DFT results

Compound & Space group & System & Method & Remark & Result & expt. \\
\hline
CaCoH4 & Cmcm & - & r²SCAN & - & formation energy per atom -0.43 eV per atom & - \\
spinel ZnCo$_2$O$_4$ & - & on the r2SCAN+U structure & B3LYP & - & calculated smallest direct gap 4.16 eV & ZnCo2O4 (Fd-3m): optical gap 2.26 eV (film, optical transmission) \\
Ti$_3$RhAl$_2$N & Fd-3m & - & r²SCAN & - & R at λ = 450 nm 46 %; R at λ = 550 nm 48 %; R at λ = 633 nm 55 %; R at λ = 650 nm 56 % & - \\
NaLiZnS2 & P3m1 & - & r²SCAN & - & magnitude of e²qQ/h at the Li site 0.135 MHz; highest Li NQR frequency 0.068 MHz; electric field gradient (EFG) V$_{zz}$ at zinc nuclei -3.08 ×10²¹ V/m²; η of the EFG at Zn 0.00; magnitude of e²qQ/h at the Zn site 9.10 MHz; highest Zn NQR frequency 2.73 MHz & - \\
Sr2OTe & P4/nmm & - & r²SCAN & - & minimum optical phonon frequency ω$_{min}$ at the Γ point (imaginary modes negative) 49.45 cm⁻¹; average lattice thermal conductivity at room temperature 4.222 W/m·K; lattice thermal conductivity perpendicular to the c axis at room temperature 4.751 W/m·K; phonon thermal conductivity along the c-axis at room temperature 3.165 W/m·K; average κ$_L$ at room temperature (isotopically pure) 4.280 W/m·K & - \\
BiSbTe & Pnma & at 300 K & r2SCAN+rVV10 & - & a-axis phonon thermal conductivity κ$_{ph}$ 0.92 W/m·K; lattice contribution to the b-axis thermal conductivity 2.1 W/m·K; c-axis lattice thermal conductivity 0.61 W/m·K & - \\
CaZn2(PO4)2 & P-1 & holes & HSE06 + SOC & The holes are so heavy that they may hop rather than move in bands, which the calculation assumes & thermopower S with 1e+18 carriers/cm³ at 600 K 761 μV/K; thermopower S with 1e+19 carriers/cm³ at 600 K 563 μV/K; thermopower S with 1e+20 carriers/cm³ at 600 K 364 μV/K; thermopower S with 1e+21 carriers/cm³ at 600 K 162 μV/K & - \\
CaY3Sb4S12 & Pm & (10-1) surface & PET-MAD, on structures that it relaxed and DFT didn't & on the first side of (10−1), O next to Ca, H to S & energy barrier for H$_2$O(ads) dissociation from a machine learning force field (MLFF), with structures optimised by the same model 0.42 eV; MLIP transition-state energy for H$_2$O dissociation on MLIP-relaxed structures -0.61 eV; E$_{ads}$(dissociated H$_2$O, adjacent fragments, MLIP//MLIP) -0.93 eV & - \\
chalcopyrite NaPN$_2$ & - & - & r²SCAN & - & atomic volume 10.7 Å³/atom & volume 10.78 Å³/atom (diffraction) \\
Ru9Zn7Sb8 & Fm-3m & - & r²SCAN & - & n(Sb 5p) per atom summed over filled states 3.4; antimony 5p band centre (filled states only, Fermi level at zero) -3.59 eV & - \\
La$_2$RuIrIn$_4$ & Amm2 & 193Ir Mössbauer effect & r²SCAN & - & Ir IS vs. Ir metal 0.40 mm/s & - \\
GaTe & R-3m & - & r2SCAN + SOC & The undoped crystal's own electrons and holes change the coefficient by 10 μV/K or more up to 10¹⁸ per cm³ at 600 K and up to 10¹⁹ at 900 K, and the second set's often at heavier doping and lower temperature too. Those values, of which some even have their sign reversed, hang on the gap, and on giving electrons and holes the same relaxation time. r2SCAN usually makes a gap too narrow. HSE06 gives these bands a gap of 0.69 eV & S (undoped, τ ∝ 1/DOS, 300 K) 288 μV/K; S (undoped, τ ∝ 1/DOS, 600 K) 115 μV/K; S (undoped, τ ∝ 1/DOS, 900 K) 57 μV/K & - \\
Ti$_2$Pt$_3$Cu$_2$ & C2/m & - & r²SCAN & - & reflectance dip wavelength 610 nm; reflectance R(λ$_{dip}$) 51 % & - \\
Pd$_5$Bi$_2$ & Cccm & - & r²SCAN & - & imaginary part of the interband dielectric function at 0.5 eV 80; imaginary part of the interband dielectric function at 0.75 eV 54; imaginary part of the interband dielectric function at 1 eV 40; imaginary part of the interband dielectric function at 1.25 eV 37; imaginary part of the interband dielectric function at 1.5 eV 32; imaginary part of the interband dielectric function at 2 eV 25 & - \\
TaSb$_2$(20-1) (C2/m)/Dy$_2$O$_3$(110) (Ia-3) interface & - & - & r2SCAN+rVV10 & - & shortest distance across the interface 2.09 Å; interface dipole Δ 1.97 eV & - \\
VSe$_2$ homobilayer & - & - & r2SCAN+rVV10 & - & normal traction–separation stiffness 62.2 GPa/nm; vdW gap between facing atomic planes 3.083 Å & - \\